At the r²SCAN+U level, CaNi2O4 [P-1] shows a maximum sphere-projected spin moment of 0.97 Bohr magnetons. At the DFT (r2SCAN) level, Sm-type yttrium [R3̄m] shows a maximum sphere-projected spin moment of 0.33 Bohr magnetons. At the DFT (r2SCAN) level, fluorite-type plutonium dihydride shows a maximum sphere-projected spin moment of 4.41 Bohr magnetons. At the DFT (r2SCAN) level, UMg₂Ag₃Se₆ [C2/m] shows a maximum sphere-projected spin moment of 1.47 Bohr magnetons. At the DFT (r2SCAN) level, Y2MnSn2 [C2/m] shows a maximum sphere-projected spin moment of 3.87 Bohr magnetons. At the r²SCAN+rVV10 level, K3Cr2P3S12 [P21/c] shows a maximum sphere-projected spin moment of 2.72 Bohr magnetons and an E(best non-AM order) − E(best AM order) of 0.0 meV per magnetic atom. At the r²SCAN+rVV10 level, UO2Cl [Cmcm] shows a maximum sphere-projected spin moment of 0.86 Bohr magnetons. According to DFT (r2SCAN), Zr2Ti3Ga4 [P21/c] has a maximum sphere-projected spin moment of 0.93 Bohr magnetons and an E(best non-AM order) − E(best AM order) of -71 meV per magnetic atom. At the DFT (r2SCAN) level, Fe₆Ta₅Hf₂ [R3̄m] shows a maximum sphere-projected spin moment of 2.25 Bohr magnetons. According to r²SCAN+U, cobalt(III) phosphate [Pna2₁] has a maximum sphere-projected spin moment of 2.90 Bohr magnetons, a mean spin splitting ⟨ΔE_s⟩ of the filled bands (topmost 1 eV) of 0.014 eV, an average spin splitting in the lowest 1 eV of unoccupied states of 0.003 eV and an E(best non-AM order) − E(best AM order) of 5.8 meV per magnetic atom. Experiment gives CoPO4 (Pnma) an ordered moment of 3.1 μB (for Co, neutron powder diffraction). According to r²SCAN+U, Ca2Mn(PO4)2·2H2O [P-1] has a maximum sphere-projected spin moment of 4.27 Bohr magnetons. At the DFT (r2SCAN) level, Ga₂CuTi₆ [P6̄2m] shows a maximum sphere-projected spin moment of 0.60 Bohr magnetons. At the DFT (r2SCAN) level, PdRb₃F₆ [P2₁/c] shows a maximum sphere-projected spin moment of 0.61 Bohr magnetons and an E(best non-AM order) − E(best AM order) of -0.8 meV per magnetic atom. According to DFT (r2SCAN), BaAgS₂O₈ [C2/m] has a maximum sphere-projected spin moment of 0.48 Bohr magnetons. At the DFT (r2SCAN) level, TiNpLi₂S₄ [P2/m] shows a maximum sphere-projected spin moment of 3.30 Bohr magnetons. At the r²SCAN+U level, UCs₂OBr₅ [I4mm] shows a maximum sphere-projected spin moment of 0.80 Bohr magnetons. At the r²SCAN+U level, Np₂CsO₇ [Pm] shows a maximum sphere-projected spin moment of 0.89 Bohr magnetons. At the DFT (r2SCAN) level, CeCrB4 [Pbam] shows a maximum sphere-projected spin moment of 1.61 Bohr magnetons and an E(best non-AM order) − E(best AM order) of -10 meV per magnetic atom. At the r²SCAN+U level, PuYRb₂O₆ [Fm3̄m] shows a maximum sphere-projected spin moment of 1.27 Bohr magnetons.